At the PBEsol+D3 level, lanthanum oxide chloride in P4/nmm (at 1.5 GPa) shows a computed band gap E_g of 3.81 eV. According to r2SCAN meta-GGA, the yttrium iron boride YFe2B2 in I4/mmm (no spin) has a ρ of 6.05 g/cm3, an atomisation energy per atom of 5.43 eV per atom and a density of states at the Fermi level of 1.226 per eV per atom. According to DFT (PBE), the lithium manganese sulfide Li2Mn3S4 in I-42m has a magnetization M of 0.00 μB/atom. According to PBE+D3(BJ), zinc blende ZnS in F-43m has a cell volume per atom of 19.6 A^3/atom. Experiment gives it a volume of 19.09 Å³/atom (diffraction). At the r2SCAN meta-GGA level, WCoGe in Pnma (no spin) shows a ρ of 13.23 g/cm3, an atomisation energy per atom of 5.42 eV per atom and a density of states at the Fermi level of 0.59 per eV per atom. According to r2SCAN meta-GGA, CsZnSb in P63/mmc has a ρ of 4.85 g/cm3, a ΔE vs. competing phases of -85 meV/atom and an atomisation energy per atom of 2.08 eV per atom. According to WC, the platinum palladium silicide PtPdSi2 in Pmn21 has a cell volume per atom of 14.9 A^3/atom. At the r2SCAN meta-GGA level, delta-titanium(III) nitride shows a spectral width of the transparent region above the lowest plasmon frequency of 0.00 eV, a bandwidth of hyperbolic dispersion of 0.00 eV, a chroma of 54, a L* colour parameter of 87, a redness (a*) of -3 and a b* of 54.